Calculated properties

Compound & Space group & System & Functional & Result & measured \\
\hline
B1 KF & - & - & DFT (PBE) & average linear thermal expansion coefficient at 300 K 36.60 ×10⁻⁶ K⁻¹; Gruneisen gamma at 300 K 1.616; heat capacity Cp at 300 K 50.06 J/(mol K); entropy at 298.15 K 69.32 J/(mol K) & linear thermal expansion coefficient = 34.8 10⁻⁶/K (300 K), Grüneisen parameter = 1.52 (NaCl structure, from thermal data), heat capacity = 49.04 J/(mol K) (298 K), standard entropy = 66.6 J/(mol K) (298 K) \\
KRhTe2 & #164 & element: Te & r2SCAN+rVV10, harmonic & upper edge divided by lower edge of the lowest-frequency gap in the r2SCAN phonon spectrum (set to 1 without a gap) 1.08; zero-point energy (ZPE) calculated with r2SCAN 24.8 meV/atom; r2SCAN vibrational entropy at 298 K 152.4 J/(mol K); centroid of the Te-projected phonon DOS calculated with r2SCAN 122 cm-1; mean force constant of Te (r2SCAN) 124 N/m; one-dimensional root-mean-square displacement of tellurium at 0 K from r2SCAN 0.0355 Å & - \\
KMnVO4 & Pca21 & - & a learned potential, harmonic, at constant volume, on a structure that the potential relaxed and DFT didn't & MLIP harmonic CV(298 K) 135.8 J/(mol K) & - \\
wakefieldite (YVO4) & - & - & PET-OMAD-S (machine-learned potential) & softest optical mode frequency at q = 0 (negative if unstable) 106.6 cm-1; average linear thermal expansion coefficient at 300 K 4.028 ×10⁻⁶ K⁻¹; Gruneisen gamma at 300 K 0.673; heat capacity Cp at 300 K 112.26 J/(mol K); entropy at 298.15 K 116.22 J/(mol K) & linear thermal expansion coefficient = 7.3 10⁻⁶/K, heat capacity = 115 J/(mol K) (zircon, 298 K) \\
TiV2B6 & R-3m & - & DFT (PBEsol) & average linear thermal expansion coefficient at 300 K 5.226 ×10⁻⁶ K⁻¹; Gruneisen gamma at 300 K 1.417; heat capacity Cp at 300 K 135.18 J/(mol K); entropy at 298.15 K 88.650 J/(mol K) & - \\
CaCu & #221 & - & a learned potential, harmonic, on a structure that the potential relaxed and DFT didn't & ω_upper/ω_lower of the lowest phonon gap (MLIP, 1 if none) 1; zero-point energy from a machine-learned potential 22.7 meV/atom; vibrational contribution to the entropy at T = 298 K (ML potential) 82.6 J/(mol K) & - \\
AlB2-type ZrB2 & P6/mmm & - & DFT (PBEsol) & average linear thermal expansion coefficient at 300 K 4.652 ×10⁻⁶ K⁻¹; Gruneisen gamma at 300 K 1.328; heat capacity Cp at 300 K 48.18 J/(mol K); entropy at 298.15 K 34.92 J/(mol K) & linear thermal expansion coefficient = 6.88 10⁻⁶/K (hexagonal, ceramic), heat capacity = 48.6 J/(mol K) (298 K), standard entropy = 35.9 J/(mol K) (298 K) \\
Ba2AuCdPb6 & #38 & element: Ba & a learned potential, harmonic, on a structure that the potential relaxed and DFT didn't & ω_upper/ω_lower of the lowest phonon gap (MLIP, 1 if none) 1.12; zero-point energy from a machine-learned potential 12.6 meV/atom; vibrational contribution to the entropy at T = 298 K (ML potential) 571 J/(mol K); average vibrational frequency of Ba from a machine-learning potential 52 cm-1; one-dimensional root-mean-square displacement of barium at 298 K (MLIP) 0.186 Å & - \\
ordered Ta0.5Nb0.5Ir3 & #225 & - & DFT (PBEsol) & average linear thermal expansion coefficient at 300 K 5.846 ×10⁻⁶ K⁻¹; Gruneisen gamma at 300 K 2.279; heat capacity Cp at 300 K 97.28 J/(mol K); entropy at 298.15 K 134.40 J/(mol K) & - \\
double perovskite Ba2NiWO6 & - & - & harmonic phonons (r2SCAN+U, with PBE+U's Born charges) & r2SCAN+U vibrational entropy S_vib at 298 K 228 J/(mol K); lowest phonon frequency at cell-doubling wave vectors (r2SCAN+U, negative if imaginary) 77 cm-1; ratio of upper to lower edge of the lowest phonon band gap (r2SCAN+U, 1 if no gap) 1.1; highest Γ-point phonon frequency without LO-TO splitting (r2SCAN+U) 814 cm-1; lowest phonon frequency ω_min in r2SCAN+U (negative if imaginary, otherwise set to 0) 0 cm-1; softest zone-centre optic mode frequency (r²SCAN+U, negative when imaginary) 124 cm-1 & highest zone-centre phonon = 816 cm⁻¹ (powder, Raman) \\
CaMg2Sb2 & #12 & - & PET-OMAD-S (machine-learned potential) & average linear thermal expansion coefficient at 300 K 15.88 ×10⁻⁶ K⁻¹; Gruneisen gamma at 300 K 1.335; heat capacity Cp at 300 K 120.60 J/(mol K); entropy at 298.15 K 182.50 J/(mol K) & - \\
LuNiAs & #189 & - & a learned potential, quasi-harmonic to first order, at constant pressure, on a structure that the potential relaxed and DFT didn't & MLIP-predicted specific heat at constant pressure at 300 K 73.5 J/(mol K) & - \\
ZrCl & P-3m1 & - & PET-MAD, harmonic (on a structure that the potential relaxed and DFT didn't) & ω_upper/ω_lower of the lowest phonon gap (MLIP, 1 if none) 1.08; zero-point energy from a machine-learned potential 32.9 meV/atom; vibrational contribution to the entropy at T = 298 K (ML potential) 64.0 J/(mol K); MLIP harmonic CV(298 K) 46.6 J/(mol K) & - \\
rock salt HfC & #225 & - & DFT (PBEsol) & average linear thermal expansion coefficient at 300 K 5.349 ×10⁻⁶ K⁻¹; Gruneisen gamma at 300 K 1.601; heat capacity Cp at 300 K 37.90 J/(mol K); entropy at 298.15 K 38.86 J/(mol K) & linear thermal expansion coefficient = 6.6 10⁻⁶/K (B1 (NaCl), MC_x), heat capacity = 34.4 J/(mol K) (298.15 K), standard entropy = 40.1 J/(mol K) (298 K) \\
Ba3Fe4MoO12 & #5 & - & PET-OMat, harmonic, at constant volume, on a structure that the potential relaxed and DFT didn't & MLIP harmonic CV(298 K) 402 J/(mol K) & - \\
La5Sb3 & #193 & - & PBEsol, harmonic & ratio of upper to lower edge frequency of the lowest phonon band gap (PBEsol, 1 if no gap) 1.05; phonon zero-point energy (ZPE) with the PBEsol functional 18.0 meV/atom; vibrational entropy at 298 K (PBEsol) 364.0 J/(mol K); PBEsol harmonic phonon heat capacity CV at 298 K 196.0 J/(mol K) & - \\
La2PSe & #123 & - & DFT (PBEsol) & average linear thermal expansion coefficient at 300 K 9.607 ×10⁻⁶ K⁻¹; Gruneisen gamma at 300 K 1.548; heat capacity Cp at 300 K 97.48 J/(mol K); entropy at 298.15 K 143.64 J/(mol K) & - \\
AgAl & #166 & - & DFT (PBEsol) & softest optical mode frequency at q = 0 (negative if unstable) 66.78 cm-1; average linear thermal expansion coefficient at 300 K 17.66 ×10⁻⁶ K⁻¹; Gruneisen gamma at 300 K 2.264; heat capacity Cp at 300 K 49.20 J/(mol K); entropy at 298.15 K 68.80 J/(mol K) & - \\
CaHgSi & #189 & - & PET-OMAD, quasi-harmonic to first order, at constant pressure (on a structure that the potential relaxed and DFT didn't) & MLIP-predicted specific heat at constant pressure at 300 K 72.9 J/(mol K) & - \\
CoPt3O6 & #65 & element: Co & harmonic phonons (r2SCAN+U, with PBEsol+U's Born charges) & ratio of upper to lower edge of the lowest phonon band gap (r2SCAN+U, 1 if no gap) 1.08; vibrational zero-point energy at the r2SCAN+U level 73.5 meV/atom; r2SCAN+U vibrational entropy S_vib at 298 K 180 J/(mol K); phonon heat capacity at 298 K in the harmonic approximation (r2SCAN+U) 180 J/(mol K); mean cobalt vibration frequency ⟨ω⟩ at the r²SCAN+U level 169 cm-1; average force constant of cobalt (r²SCAN+U) 113 N/m & - \\
Cu & - & - & DFT (PBEsol) & average linear thermal expansion coefficient at 300 K 13.95 ×10⁻⁶ K⁻¹; Gruneisen gamma at 300 K 2.009; heat capacity Cp at 300 K 24.22 J/(mol K); entropy at 298.15 K 31.33 J/(mol K) & linear thermal expansion coefficient = 16.5 10⁻⁶/K (fcc, 293 K), Grüneisen parameter = 1.98 (298 K, from thermodynamic data), heat capacity = 24.3 J/(mol K) (293 K), standard entropy = 33.1 J/(mol K) (fcc, 298 K) \\
ScAlIn2 & #123 & - & PET-OMAD-S (machine-learned potential) & average linear thermal expansion coefficient at 300 K 17.04 ×10⁻⁶ K⁻¹; Gruneisen gamma at 300 K 1.811; heat capacity Cp at 300 K 97.72 J/(mol K); entropy at 298.15 K 143.40 J/(mol K) & - \\
ordered AlP0.5Sb0.5 & #156 & - & DFT (PBEsol) & softest optical mode frequency at q = 0 (negative if unstable) 64.20 cm-1; average linear thermal expansion coefficient at 300 K 3.115 ×10⁻⁶ K⁻¹; α⊥c(300 K) 3.719 ×10⁻⁶ K⁻¹; CTE ∥ c at 300 K 1.905 ×10⁻⁶ K⁻¹; Gruneisen gamma at 300 K 0.412; heat capacity Cp at 300 K 43.92 J/(mol K) & - \\
B2 CaPd & - & - & PBEsol, harmonic, at constant volume & PBEsol harmonic phonon heat capacity CV at 298 K 48.2 J/(mol K) & - \\
LiH3SO5 & P1 & - & a learned potential, harmonic, on a structure that the potential relaxed and DFT didn't & ω_upper/ω_lower of the lowest phonon gap (MLIP, 1 if none) 1.13; zero-point energy from a machine-learned potential 161.1 meV/atom; vibrational contribution to the entropy at T = 298 K (ML potential) 132 J/(mol K) & - \\
hexagonal delafossite CuScO2 & - & - & DFT (PBEsol) & entropy at 298.15 K 90.48 J/(mol K) & - \\
NaYS2 & #166 & - & DFT (PBEsol) & average linear thermal expansion coefficient at 300 K 17.33 ×10⁻⁶ K⁻¹; Gruneisen gamma at 300 K 1.414; heat capacity Cp at 300 K 94.88 J/(mol K); entropy at 298.15 K 121.72 J/(mol K) & - \\
cubic perovskite KCoF3 & - & - & r2SCAN+U, harmonic, at constant volume & phonon heat capacity at 298 K in the harmonic approximation (r2SCAN+U) 111.5 J/(mol K) & heat capacity = 120.7 J/(mol K) (cubic perovskite, 298 K) \\
LiCa4B3O9 & #9 & - & a learned potential, harmonic, at constant volume, on a structure that the potential relaxed and DFT didn't & MLIP harmonic CV(298 K) 284 J/(mol K) & - \\
ScYGaN3 & #156 & - & PET-OMAD-S (machine-learned potential) & softest optical mode frequency at q = 0 (negative if unstable) 93.81 cm-1; average linear thermal expansion coefficient at 300 K 11.07 ×10⁻⁶ K⁻¹; α⊥c(300 K) 11.01 ×10⁻⁶ K⁻¹; CTE ∥ c at 300 K 11.20 ×10⁻⁶ K⁻¹; Gruneisen gamma at 300 K 2.160; heat capacity Cp at 300 K 122.64 J/(mol K) & - \\
ScGa2AlN4 & #65 & - & DFT (PBEsol) & softest optical mode frequency at q = 0 (negative if unstable) 140.4 cm-1; average linear thermal expansion coefficient at 300 K 10.35 ×10⁻⁶ K⁻¹; Gruneisen gamma at 300 K 2.166; heat capacity Cp at 300 K 155.12 J/(mol K); entropy at 298.15 K 137.52 J/(mol K) & - \\
Ca2MgNi3N3 & P42/mmc & - & PBEsol, quasi-harmonic to first order, at constant pressure, with the electrons' part, if any & Cp at 300 K (PBEsol) 186.3 J/(mol K) & - \\